DFT results

We ran r2SCAN on Ruddlesden–Popper Sr3Ti2O7 (I4/mmm) and found that its phonon frequency ω of the mode with the highest Raman intensity is 627 cm-1, its integrated intensity of the strongest Raman line as a percentage of the total is 40, its differential Raman cross section per unit volume of the strongest line is 180 ×10⁻⁹ per cm per sr, its total Raman scattering efficiency S is 450 ×10⁻⁹ per cm per sr and its average electronic permittivity εel is 4.91. When Sr3Ti2O7 (I4/mmm) is measured, the electronic permittivity is 4.7 (powder, infrared reflectivity fit).

When rhombohedral Sc3Zr4TaN8 (R-3m, no. 166) is calculated with r2SCAN, the Sc 3d projected DOS at the Fermi level (states/eV per Sc atom) is 0.28, the Zr 4d projected DOS at the Fermi level (states/eV per Zr atom) is 0.51, the Ta 5d projected DOS at the Fermi level (states/eV per Ta atom) is 0.64 and the N 2p projected DOS at the Fermi level (states/eV per N atom) is 0.096.

We ran HSE06 on Zn4SSe2Te (I-42m) (-3% uniaxial strain along [001]) and found that its computed band gap is 2.29 eV.

We ran r2SCAN on trigonal SrZnAsH (P3m1, no. 156) and found that its convex hull distance ΔE_hull is 0.0 meV atom⁻¹, its E_coh is 2.97 eV per atom and its density ρ is 5.12 g/cm^3.

We ran r2SCAN+rVV10 on tetragonal RbTl2VSe4 (I-42m, no. 121) and found that its volume is 30.1 Å³ per atom.

We ran rVV10 on a two-dimensional (2D) nanosheet of monoclinic Hf2ZrSnS8 (C2/m, no. 12) (thickness of 3 layers) and found that its cleavage energy Ecl is 0.39 J/m².

We ran r2SCAN on triclinic Ca2AgF6 (P-1, no. 2) and found that its heat of formation is -3.24 eV per atom.

When orthorhombic Sr3Ag2Au9 (Immm, no. 71) is calculated with r2SCAN, the imaginary part of the interband dielectric function at 3 eV is 7.2 and the imaginary part of the interband dielectric function at 5 eV is 4.7.

We ran r2SCAN with HSE06 band edges on v_Zr in orthorhombic trizirconium tetranitride (4c site at fractional coordinates (0.23, 0.25, 0.85), chemical potentials from the compound's predicted decomposition products) and found that its formation energy with the Fermi level at midgap is 4.94 eV.

When cubic NaBa2NpO6 (Fm-3m, no. 225) is calculated with HSE06, the computed direct band gap is 3.15 eV, the computed energy gap including spin-orbit interaction is 2.77 eV and the computed direct band gap with SOC is 2.77 eV.

We ran r2SCAN+DMFT at 600 K with a fixed double counting on cubic Ti3Mn8Sn5 (Pm-3m, no. 221) (double counting: fixed, bands: r2scan, kelvin: 600) and found that its smaller of the magnetic-ion shares of the valence and conduction band edge states in DMFT, taken as 0 when no gap exists or a wide band sets it is 0.00 %.

When orthorhombic Li4IBr2Cl (Pmn2_1, no. 31) is calculated with r2SCAN+rVV10, the electron band mass is 0.42 m₀.

We ran HSE06 on orthorhombic BaLaCuSe3 (Pnma, no. 62) and found that its computed direct band gap is 1.94 eV and its computed energy gap including spin-orbit interaction is 1.88 eV.

We ran r2SCAN+rVV10 with HSE06 band edges on the P6_222 TaGe2(10-10)/P-4m2 AlGaAs2(100) [zincblende (110)] contact (remark: this method failed a lab check: a barrier's change between two metals on one substrate) and found that its barrier height ΦBn is 0.83 eV and its barrier height ΦBp is 0.92 eV.

We ran r2SCAN+rVV10 with HSE06 band edges on O_Si in orthorhombic Sr3SiO (Pnma, no. 62) (remark: further charges may be stable) and found that its ZPL position for hole capture by a center of charge 0 is 0.38 eV, its Franck-Condon shift dFC for capture of a hole by a center of charge 0 is 0.26 eV, its mean phonon energy Eph for capture of a hole by the 0 charge state is 30 meV, its lower bound to the Huang-Rhys S factor for hole capture at a centre in charge state 0 is 8.7 and its classical hole capture barrier (q = 0) is 0.01 eV.

When monoclinic BaCrWO6 (C2, no. 5) is calculated with r2SCAN+U, the depth of the opposite-spin VBM below the overall VBM is 0.78 eV and the onset of opposite-spin states above the bottom of the conduction band is 1.46 eV.

We ran PBEsol on FeCo3Pt2 (P2/m) and found that its volume is 12.3 Å³ per atom.

When RuN2 (Pnnm) is calculated with PBEsol+SOC, the N(E) within ~0.2 eV of EF is 0.406 states/eV per atom.

When LaY3Pt2 (Pmc21) is calculated with r2SCAN, the electronic density of states at the Fermi level N(EF) is 0.86 per eV per atom.

When Cl_O in melt-quenched amorphous Al2O3 (site-averaged, EF − E_VBM = 0, reservoirs: Cl2 molecules and O2 molecules) is calculated with HSE06 (remark: this method failed its lab check; a learned potential made the glass), the defect formation enthalpy in charge state +1 is 0.42 eV.

We ran r2SCAN on tetragonal Ta5VMn4 (P4/mmm, no. 123) and found that its elastic constant C11 is 445 GPa, its elastic constant C12 is 134 GPa, its elastic constant C13 is 127 GPa, its elastic constant C33 is 403 GPa, its elastic constant C44 is 96.5 GPa and its elastic constant C66 is 91.7 GPa.

When LiThBiS (P4/nmm) is calculated with r2SCAN, the electron band mass is 0.47 m₀.

We ran mBEEF on cubic CaCu4Sn (F-43m, no. 216) and found that its heat of formation is -0.24 eV per atom.

We ran r2SCAN on tetragonal Sr2Cu4SnSb3 (P-4m2, no. 115) and found that its Poisson's coefficient ν is 0.33, its density ρ is 6.81 g/cm^3 and its bulk modulus B is 66.8 GPa.